Crystal  Space group  System  expt.  Theory  Remark  Result
YCaNaH6  P-6  -  -  DFT-HSE06  -  calculated minimum direct band gap 4.67 eV; calculated fundamental gap including spin–orbit effects 4.17 eV
Mg2Ba2As2O  C2/m  -  -  DFT-r2SCAN  -  calculated minimum direct band gap 1.60 eV
ordered Rb0.5K0.5VO3  C2/c  -  -  DFT-HSE06  -  calculated minimum direct band gap 4.75 eV; calculated fundamental gap including spin–orbit effects 4.65 eV
ZnCa4O5  I4  -  -  GW (G₀W₀@r2SCAN)  -  calculated minimum direct band gap 5.54 eV; quasiparticle renormalization factor Z at the VBM 0.77; quasiparticle renormalization factor Z at the CBM 0.83; calculated fundamental gap including spin–orbit effects 5.47 eV; calculated direct band gap with SOC 5.54 eV
Sc6MnO12  R-3  -  -  DFT-HSE06  -  calculated minimum direct band gap 1.34 eV
HgP2  P-3m1  -  -  DFT-HSE06  -  calculated minimum direct band gap 0.52 eV
Zn2CdPBr3  Pm  -  -  DFT-HSE06  -  calculated minimum direct band gap 2.62 eV; calculated fundamental gap including spin–orbit effects 2.61 eV
Rb3CoC6N6  P21/c  -  -  DFT-HSE06  -  calculated minimum direct band gap 6.89 eV; calculated fundamental gap including spin–orbit effects 6.84 eV
SmNaP2S6  P21/c  using the r²SCAN-relaxed structure  -  LC-ωPBE  4f levels left out  calculated minimum direct band gap 9.00 eV
TiMn2Sr3O9  P-3m1  -  -  DFT-HSE06  -  calculated minimum direct band gap 2.97 eV
Bi10Ca2O17  P1  -  -  DFT-HSE06  -  calculated minimum direct band gap 3.51 eV; calculated fundamental gap including spin–orbit effects 3.26 eV; calculated direct band gap with SOC 3.29 eV
tetragonal CsAuBr3 perovskite  I4/mmm  on the r2SCAN+rVV10 structure  band gap 1.6 eV  CAM-B3LYP  -  calculated minimum direct band gap 2.85 eV
Ag8GeS6  Pmn21  -  Ag8GeS6 (Pna21): band gap 1.39 eV (single crystal, photocurrent quantum yield spectra); Ag8GeS6 (α''): optical gap 1.48 eV (293 K, absorption edge)  DFT-HSE06  -  calculated minimum direct band gap 1.20 eV; calculated fundamental gap including spin–orbit effects 1.14 eV
NpSe3  P21/m  -  -  DFT-HSE06  -  calculated minimum direct band gap 1.06 eV
LaAg(SeO4)2  P-3m1  -  -  DFT-HSE06  -  calculated minimum direct band gap 4.62 eV; calculated fundamental gap including spin–orbit effects 4.55 eV
ZnCdCaSb2  P3m1  -  -  DFT-HSE06  -  calculated minimum direct band gap 0.56 eV
AlCoCl6  C2  -  -  DFT-HSE06  -  calculated minimum direct band gap 3.55 eV; calculated fundamental gap including spin–orbit effects 3.39 eV
NpK2GeSe4  P2/m  -  -  DFT-HSE06  -  calculated minimum direct band gap 1.44 eV
GaSc3O6  R-3  -  -  DFT-HSE06  -  calculated minimum direct band gap 6.38 eV; density 4.40 g/cc; energy relative to competing phases 18 meV per atom
TiRbCsSe2S  C2/m  -  -  r2SCAN+rVV10  -  calculated minimum direct band gap 1.57 eV
PuCs2O2Br4  C2/m  -  -  DFT-HSE06  -  calculated minimum direct band gap 2.10 eV
NbNa3O4  C2/m  -  density 3.84 g/cm³ (monoclinic)  DFT-HSE06  -  calculated minimum direct band gap 5.70 eV; density 3.84 g/cc; energy relative to competing phases -94 meV per atom
TlF  Pbcm  -  -  DFT-HSE06  -  calculated minimum direct band gap 3.87 eV; calculated fundamental gap including spin–orbit effects 3.43 eV; calculated direct band gap with SOC 3.73 eV
CuFe(PO4)2  R3  -  -  r2SCAN+U  -  calculated minimum direct band gap 0.44 eV
CrScK2S4  P2/m  -  -  DFT-HSE06  -  calculated minimum direct band gap 2.62 eV
NpCl4F  I4/m  -  -  DFT-HSE06  -  calculated minimum direct band gap 2.77 eV
rock-salt RbBr  Fm-3m  on the r2SCAN+rVV10 structure  band gap 7.2 eV  LAK  -  calculated minimum direct band gap 4.85 eV
C6H2Cl3I  P21/c  -  -  r2SCAN+rVV10  -  calculated minimum direct band gap 3.56 eV; calculated fundamental gap including spin–orbit effects 3.40 eV
lizardite-2H1 (Mg3Si2O9H4)  -  -  -  r2SCAN+rVV10  -  calculated minimum direct band gap 4.98 eV
C10H16N10S2Zn  C2/c  -  -  DFT-HSE06  -  calculated minimum direct band gap 5.70 eV; calculated fundamental gap including spin–orbit effects 5.67 eV
LiTl2CmCl6  P-1  -  -  r2SCAN+rVV10  -  calculated minimum direct band gap 4.01 eV
double perovskite WMnCa2O6  -  -  -  r2SCAN+U  -  calculated minimum direct band gap 2.27 eV